Calculations on the (111) facet of Pt3O4 (triplatinum tetroxide) (space group Pm-3n) (4.8-Å-thick slab) with HSE yield a surface ionization energy of 5.9 eV. With r2SCAN+rVV10, we obtain for amorphous 35.1Al2O3–52.7CaO–12.2GeO2 (mol%) (remark: a learned potential made the glass) a density of 3.071 g/cm³, a Young's modulus of 90.234 GPa, a mean coordination of the cations of 4.791, a mean bond length of 2.056 Å and a formation energy of -3.115 eV/atom. Calculations on Na2In2Te3Se (space group C2) with r2SCAN+rVV10 yield a field gradient Vzz (Na) of 0.90 ×10²¹ V/m², a field gradient's asymmetry (Na) of 0.50, a quadrupole coupling size (Na) of 2.27 MHz, a highest NQR line (Na) of 1.18 MHz, a field gradient Vzz (In) of 5.04 ×10²¹ V/m² and a field gradient's asymmetry (In) of 0.08. With r²SCAN, we obtain for Sc2Rh5InGe2 (space group P4/mbm) a permittivity at 633 nm (ε1) of 3.2 and a permittivity at 633 nm (ε2) of 20. Calculations on ordered Ba0.5Sr1.5Mg (space group P4mm) with r²SCAN yield a nearest neighbours (Sr–Mg) of 3.61 Å and a nearest neighbours (Ba–Mg) of 3.76 Å. Calculations on FeOCl (iron(III) oxychloride) (space group Pmmn) with vdW-DF3-opt2 yield a bulk modulus of 42 GPa. As measured, it has a bulk modulus of 45 GPa (FeOCl type, 6 K, XRD equation of state). With MEAM (force field), we obtain for VNi intermetallic (space group Pm-3m) a volume of 13 Å³ per atom. Calculations on NiCoFeO4 (nickel cobalt iron oxide) (space group Imma) with r2SCAN+U yield a hole mass (along b) of 0.77 m_e, a hole mass (along a) of 4.3 m_e and a hole mass (along c) of 16 m_e. With HSE, we obtain for Ba4Zn6TlSiSn8 (space group I-42m) a theoretical band gap of 0.0 eV. With EAM (force field), we obtain for Pt5Au intermetallic (space group P4/mmm) (at a pressure of 5 GPa) a lowest optical phonon at the zone centre (negative if imaginary) of 51.64 cm⁻¹. Calculations on the AgAs3O8(001) surface (space group C2/m) (a half layer of Ag termination above O) with r²SCAN yield a surface energy of 0.3 J/m². Calculations on Sr2MgAg3 (space group Fmmm) with r²SCAN yield a field gradient Vzz (Mg) of 1.83 ×10²¹ V/m², a field gradient's asymmetry (Mg) of 0.09, a quadrupole coupling size (Mg) of 8.82 MHz and a highest NQR line (Mg) of 2.64 MHz. Calculations on Y2Cu3Zn intermetallic (space group Fmmm) with r²SCAN yield a resistivity times mean free path along worst axis of 11.2 ×10⁻¹⁶ Ω m². Calculations on Y6C2PSe3 (space group C2/m) with r²SCAN yield a band centre from the Fermi level (filled shells, Se 4p) of -4.21 eV. Calculations on SrLaPd2As2 (strontium lanthanum palladium arsenide) (space group P-3m1) with r²SCAN yield a resistivity at 300 K of 22 μΩ cm. With r2SCAN + spin-orbit coupling, we obtain for holes in BaZnPb intermetallic (space group P63/mmc) (remark: The undoped crystal's own electrons and holes change the coefficient by 10 μV/K or more up to 10²⁰ per cm³ at 300 K, up to 10²⁰ at 600 K and up to 10²¹ at 900 K, and the second set's often at heavier doping and lower temperature too. Those values, of which some even have their sign reversed, hang on the overlap, and on giving electrons and holes the same relaxation time. r2SCAN can close a real gap) a highest power factor over relaxation time (300 K) of 1.7 ×10¹⁰ W/(m K² s), a highest power factor over relaxation time (600 K) of 5.3 ×10¹⁰ W/(m K² s) and a highest power factor over relaxation time (900 K) of 7.7 ×10¹⁰ W/(m K² s). Calculations on BaPd(SO4)2 (space group C2/m) with HSE yield a theoretical least direct gap of 3.33 eV and a theoretical band gap with spin-orbit coupling of 3.31 eV. With DD-RSH-CAM, as a correction to r2SCAN+rVV10, we obtain for the Bi2OSe2(001) surface (space group P4/nmm) a surface ionisation energy by DD-RSH-CAM of 5.30 eV and a surface electron affinity by DD-RSH-CAM of 4.39 eV. With r2SCAN+U, we obtain for Ni2CoSbO6 (space group P1) an energy above hull of 65 meV/atom, a density of 6.30 g/cm³ and a formation energy with spin-orbit coupling of -1.338 eV/atom. With r²SCAN, we obtain for TiPd12Ag3 intermetallic (space group P4/mmm) a field gradient Vzz (Ti) of -0.64 ×10²¹ V/m², a field gradient's asymmetry (Ti) of 0.00, a quadrupole coupling size (Ti) of 3.83 MHz and a highest NQR line (Ti) of 0.820 MHz. With r²SCAN, we obtain for NaCuSe3 (sodium copper selenide) (space group C2/c) an electrons per atom (filled shells, Cu 3d) of 9.6, a band centre from the Fermi level (filled shells, Cu 3d) of -2.94 eV, an electrons per atom (filled shells, Se 4p) of 4.5 and a band centre from the Fermi level (filled shells, Se 4p) of -3.13 eV. Calculations on electron carriers in BiCdS2Br (space group C2/m) with r2SCAN + spin-orbit coupling yield a Seebeck coefficient at 600 K (doping 1e+18 per cm³) of -628 μV/K, a Seebeck coefficient at 600 K (doping 1e+19 per cm³) of -430 μV/K, a Seebeck coefficient at 600 K (doping 1e+20 per cm³) of -237 μV/K and a Seebeck coefficient at 600 K (doping 1e+21 per cm³) of -52 μV/K. With r²SCAN, we obtain for the (01-12) facet of Zn2In2O5 (zinc indium oxide) (space group R3m) (remark: may be polar) a surface energy of 1.0 J/m². With r²SCAN, we obtain for Pd7Ga3 (space group C2/m) a mean phonon frequency (Pd) of 134 cm-1 and a mean phonon frequency (Ga) of 156 cm-1. With r2SCAN+rVV10, we obtain for ZnPuCl6 (space group P-31m) a mean Bader charge (Zn) of 1.21 e, a mean Bader charge (Pu) of 2.24 e and a mean Bader charge (Cl) of -0.57 e. With r2SCAN + spin-orbit coupling, we obtain for GaCr2Se4 (gallium chromium selenide) (space group Fd-3m) a spin magnetisation of 0.52 T. Calculations on amorphous Si0.81La0.1B0.09O0.316N1.059 with r²SCAN (remark: a learned potential made the glass) yield a static dielectric constant of 9.325. Calculations on Br (elemental bromine) (space group Immm) with MGGAC yield a density of states within about 0.2 eV of the Fermi level of 0.423 states/eV per atom and a mean Fermi velocity of 10.41 10⁵ m/s. Calculations on YRh4In6 (space group I-42m) with r²SCAN yield a permittivity at 633 nm (ε1) of -4.8 and a permittivity at 633 nm (ε2) of 17. Calculations on MgCrV3S8 (space group R3m) with r²SCAN yield a states at the Fermi level of 0.45 per eV per atom. Calculations on RbCdSbBr5Cl (space group P1) with GGA-PBEsol yield a shear modulus (Hill average) of 4.41 GPa, a Young's modulus (Hill average) of 11.74 GPa, a highest zone-centre vibration of the computed cell of 210.1 cm⁻¹, an energy of mixing from RbCdSbCl6 and RbCdSbBr6 in the P312 structure of -0.408 meV/atom, a Poisson's ratio (Hill average) of 0.333 and a longitudinal speed of sound in a polycrystal of 2.140 km/s. With r2SCAN+U, we obtain for Tl2CuPdF6 (thallium copper palladium fluoride) (space group I4/mmm) an energy above hull of 10 meV/atom, a density of 7.70 g/cm³ and a formation energy with spin-orbit coupling of -1.765 eV/atom.